Crystal; Symmetry; System; Theory; Remark; Result; observed
CuAlSe2 (103) [I-42d] on a CuInS2 (103) [I-42d] substrate, fit 4; -; -; r2SCAN+rVV10 with dielectric-dependent hybrid r2SCAN band edges; not checked against measurements; "valence band lineup (film measured from the substrate) -0.12 eV; conduction band lineup (film measured from the substrate) 1.28 eV"; -
Fe6CoPd; R-3m; -; r2SCAN meta-GGA; -; "principal EFG component V_zz at the Co site 0.50 ×10²¹ V/m²; Co quadrupolar asymmetry parameter η_Q 0.00; Co NQCC (absolute value) 5.04 MHz; highest Co NQR frequency 1.08 MHz; principal EFG component V_zz at the Pd site -0.91 ×10²¹ V/m²; Pd quadrupolar asymmetry parameter η_Q 0.00"; -
Y3RhAu2In3; P-62m; -; PBEsol + spin-orbit coupling; -; "TCR at room temperature 0.34 % per K; specific electrical resistance at 77 K 12 micro-ohm cm; 300 K resistivity of a 8 nm line along the most conductive of the three axes 38 micro-ohm cm; current-weighted average electron MFP ⟨ℓ⟩ at room temperature 4.4 nm; τ_Drude (300 K) 7.5 fs; electronic thermal conductivity LσT at room temperature (Wiedemann–Franz) 13 W m⁻¹ K⁻¹"; -
Cu2BeSiSe4; I-42m; Cu-on-Be antisite (CuBe), at the chemical potential limit most favorable to the defect; r2SCAN with HSE06 band edges; -; "E_f(q = 0, E_F = E_VBM) 0.24 eV; E_f(q = -1, E_F = E_VBM) 0.37 eV"; -
CdNiF6; R-3; (01-12)-oriented surface; r2SCAN+rVV10; -; "surface ionization potential (semilocal DFT) 9.91 eV; surface electron affinity E_ea calculated with a semilocal XC functional 7.77 eV"; -
Ru2Ni3Ag; P4/mmm; -; GGA-PBEsol; -; wavenumber of the lowest-lying optical phonon at the Brillouin zone centre (negative if imaginary) 90.29 cm^-1; -
Cd4HgSSe4; R3m; +1.6% biaxial strain in the (0001) plane, other dimensions held; HSE06 hybrid DFT; -; wavenumber of the lowest-lying optical phonon at the Brillouin zone centre (negative if imaginary) 23.14 cm^-1; -
Ba2Sn; Pnma; -; r2SCAN with the gap of HSE06, with independent particles; -; "thin-film extinction coefficient (k) at λ = 248 nm 1.72; refractive index n of the film at 248 nm 1.07"; -
β-Y2Si2O7; C2/m; temperature: 300; r2SCAN meta-GGA; -; "lattice contribution to the thermal conductivity at room temperature, maximized over direction (Boltzmann equation, r2SCAN functional) 10.75 W m⁻¹ K⁻¹; mean κ_lat at room temperature with no phonon–isotope scattering (r2SCAN phonon BTE) 8.31 W m⁻¹ K⁻¹; r2SCAN BTE 4ph share of heat-carrying phonon scattering at room temperature 16.4 %; phonon mean free path at which the normalized cumulative κ_L reaches 0.5 (BTE with r2SCAN, T = 300 K) 33.8 nm; aa component of the lattice thermal conductivity tensor at room temperature (BTE with r2SCAN force constants) 10.70 W m⁻¹ K⁻¹; b-axis κ_l at room temperature obtained by solving the BTE with the r²SCAN functional 5.96 W m⁻¹ K⁻¹"; thermal conductivity 6.3 W/(m K) (polycrystal, 295 K, steady-state thermoreflectance)
C4H6FeO6; P2_12_12_1; -; r2SCAN+U+rVV10; -; electron mass parallel to the b-axis 6.2 mₑ; -
BiGa2Al(BO3)4; C2; -; r2SCAN meta-GGA; -; "electron effective mass at 18° from the c axis 0.92 mₑ; electron mass parallel to the b-axis 1.1 mₑ; m_e* at 18° from the (100) plane normal 1.3 mₑ"; -
Cu2Au2Ge; C2/m; -; r2SCAN meta-GGA; -; "average Cu Bader charge 0.25 e; average Au Bader charge -0.43 e; average Ge Bader charge 0.35 e"; -
Be17P7N3S2; P321; -; r2SCAN meta-GGA; -; V/N 11.5 Å³/atom; -
Mg2HfMoCo4; P4/mmm; double counting: fixed, bands: pbesol, kelvin: 600; PBEsol+DMFT at 600 K with a fixed double counting; -; proportion of states on the magnetic ions at the poorer edge of the DMFT band gap, defined as 0 if the gap is absent or set by a broad band 0.00 %; -
Ba2InO4; I4/mmm; -; r2SCAN meta-GGA; -; "average Ba Bader charge 1.56 e; average In Bader charge 1.94 e; average O Bader charge -1.27 e"; -
AlTi4N3 (0001) [P6_3/mmc]/ZnTe (100) [F-43m]; -; -; r2SCAN+rVV10; -; "minimum distance across the interface d_min 2.60 Å; potential step due to the interface dipole 1.07 eV"; -
Cd2(SO4)(OH)2; C2/c; O vacancy (VO), 8f (0.18, 0.13, 0.8), growth conditions giving the lowest defect formation energy; r2SCAN with HSE06 band edges; further charges may be stable; "E_f(q = +2, E_F = E_VBM) -2.68 eV; E_f(q = +1, E_F = E_VBM) 0.38 eV; E_f(q = 0, E_F = E_VBM) 1.62 eV"; -
CaRuRhP2; I-4m2; -; r2SCAN meta-GGA; -; "principal EFG component V_zz at the Ca site -1.17 ×10²¹ V/m²; Ca quadrupolar asymmetry parameter η_Q 0.00; Ca NQCC (absolute value) 1.15 MHz; highest Ca NQR frequency 0.247 MHz; principal EFG component V_zz at the Ru site -2.30 ×10²¹ V/m²; Ru quadrupolar asymmetry parameter η_Q 0.00"; -
HgRh2S4; Fd-3m; -; r2SCAN meta-GGA; -; "modulus of rigidity 38 GPa; tensile modulus 102 GPa"; -
InSn2Se3; Immm; -; r2SCAN+rVV10; -; formation energy -0.46 eV per atom; -
Ba7Tl3O2; Cmmm; -; r2SCAN meta-GGA; -; g(E_F) 0.53 per eV per atom; -
LaYAgZn; P4mm; -; r2SCAN meta-GGA; -; "plasma frequency ω_p 3.52 eV; v_F,rms 4.35 ×10⁵ m/s; ρ_0λ product 18.0 ×10⁻¹⁶ Ω m²; smallest intraband plasma frequency 3.26 eV; Drude plasma energy (maximum over directions) 3.65 eV; electrical resistivity times electron mean free path (ρ·λ) for transport along the best axis 16.9 ×10⁻¹⁶ Ω m²"; -
Gd[B(OH)4](SO4)·2H2O; P2_1/m; -; r2SCAN+rVV10; -; formation energy -1.73 eV per atom; -
NiSn(BO3)2; R-3; -; r2SCAN+U; -; specific heat at constant volume at 298 K 0.520 kJ/(kg K); -
CsBiGeS4; P21/c; (010) surface, ending in half a plane of S over half a plane of S, S, Bi, Ge, Cs2S2, Ge, Bi, S and 2 S, from the bulk band edges; r2SCAN+rVV10; -; surface ionization potential 6.04 eV; -
RhGaGe2; Cmcm; -; r2SCAN meta-GGA; -; g(E_F) 0.20 per eV per atom; -
amorphous Si54B34C12 at 2.315 g/cm³; -; -; r2SCAN+rVV10; "a learned potential made the glass; this method failed its lab check; its conductivities tend to be low"; "κ_AF at 100 K 0.422 W m⁻¹ K⁻¹; κ_AF at 150 K 0.594 W m⁻¹ K⁻¹; κ_AF at 200 K 0.699 W m⁻¹ K⁻¹; κ_AF at 250 K 0.765 W m⁻¹ K⁻¹; κ_AF at 400 K 0.858 W m⁻¹ K⁻¹; κ_AF at 500 K 0.884 W m⁻¹ K⁻¹"; -
Y4C2O; Imma; -; r2SCAN meta-GGA; -; "average Y Bader charge 1.68 e; average C Bader charge -2.29 e; average O Bader charge -1.55 e"; -
CaSnSb; Cmcm; -; r2SCAN+rVV10; -; "smallest antimony–antimony separation d_min 3.10 Å; smallest tin–tin separation d_min 3.14 Å; first-neighbor distance r(Ca–Sb) 3.16 Å"; -
Co2Ni3Te; P6_3/m; -; r2SCAN meta-GGA; -; magnetic moment per atom 0.89 Bohr magnetons per atom; -
HfTiPdCu; P4mm; -; MGGAC; doubtful; average Fermi velocity 3.940 10⁵ m/s; -
Bi; Im-3m; -; r2SCAN+rVV10; -; "real part of the dielectric function at 633 nm -28; absorptive part ε_2 of the complex permittivity for 633 nm light 20"; -